Calculated properties

Task: estimate the r2SCAN+rVV10 result for monoclinic Sr3O2I2 (No. 12).
Answer: calculated electronic band gap 3.24 eV

Task: estimate the evGW0@PBEsol result for monoclinic Al2InB2As5 (No. 8).
Answer: calculated electronic band gap 0.98 eV

Task: estimate the OFR2 result for tetragonal V5Se4 (No. 87).
Answer: calculated electronic band gap 0.00 eV

Task: estimate the r2SCAN result for MgZnO2 (C2/m) (at 16 GPa).
Answer: calculated electronic band gap 3.24 eV
In experiments on Mg0.5Zn0.5O (alloy), the band gap is 4.5 eV (film).

Task: estimate the HSE06 result for MoCoSi (F-43m).
Answer: calculated electronic band gap 0.00 eV

Task: estimate the HSE06 result for monoclinic RbNpSnTe3 (No. 11).
Answer: calculated electronic band gap 1.15 eV

Task: estimate the r2SCAN result for tetragonal CaRhSi (No. 129).
Answer: calculated electronic band gap 0.00 eV

Task: estimate the HSE06 result for monoclinic MnAmTeO6 (No. 15).
Answer: calculated electronic band gap 2.50 eV

Q: What does r2SCAN give for trigonal La2Mg12In7 (No. 147)?
A: The calculated electronic band gap is 0.00 eV.

Q: What does r2SCAN give for hexagonal WOs7 (No. 187)?
A: The calculated electronic band gap is 0.00 eV.

Task: estimate the HSE06 result for rhombohedral TiSiC2 (No. 160) (R3m order with 25% unlike pairs).
Answer: calculated electronic band gap 1.74 eV

Q: What does r2SCAN give for monoclinic MnCrNbTe4 (No. 8)?
A: The calculated electronic band gap is 0.00 eV.

Q: What does HSE06+D3(BJ) give for a 2D sheet of monoclinic Nb2RhS6 (No. 12) (2 layers)?
A: The calculated electronic band gap is 0.00 eV.

Task: estimate the r2SCAN result for monoclinic ZrSe2 (No. 11).
Answer: calculated electronic band gap 0.90 eV
As measured, ZrSe2 (phase not stated) has a band gap of 1.2 eV (single crystal, 298 K, indirect, E perpendicular to c, optical transmission).

Q: What does r2SCAN give for rhombohedral MgHg3ZnTe5 (No. 160) (-2.4% uniaxial strain along [11-20]) (remark: doubtful: the gap is so narrow that the bands may be crossed or inverted)?
A: The calculated electronic band gap is 0.05 eV.

Q: What does r2SCAN give for trigonal SrMn2P2 (No. 164) (remark: doubtful: it relaxed to a cell whose proportions differ from the given one's by over 8%)?
A: The calculated electronic band gap is 0.00 eV.

Task: estimate the HSE06 result for SrMgSe2 (R-3m).
Answer: calculated electronic band gap 3.18 eV

Task: estimate the r2SCAN result for tetragonal BaAuGa2Ge (No. 99).
Answer: calculated electronic band gap 0.00 eV

Task: estimate the HSE06 result for NiMn2Se3 (P21/m).
Answer: calculated electronic band gap 0.00 eV

Task: estimate the HSE06 result for LaPd2Ga (R-3m).
Answer: calculated electronic band gap 0.00 eV

Q: What does N12-SX give for Ba5Nb4O15 (P-3m1)?
A: The calculated electronic band gap is 4.29 eV.
Experiment gives it a band gap of 3.59 eV (powder, UV-vis diffuse reflectance).

Task: estimate the HSE06 result for tetragonal Ca2AuSn (No. 123).
Answer: calculated electronic band gap 0.00 eV

Task: estimate the r2SCAN result for Ta3NbC (C2/m).
Answer: calculated electronic band gap 0.00 eV

Task: estimate the r2SCAN result for cubic V6CrSi (No. 200).
Answer: calculated electronic band gap 0.00 eV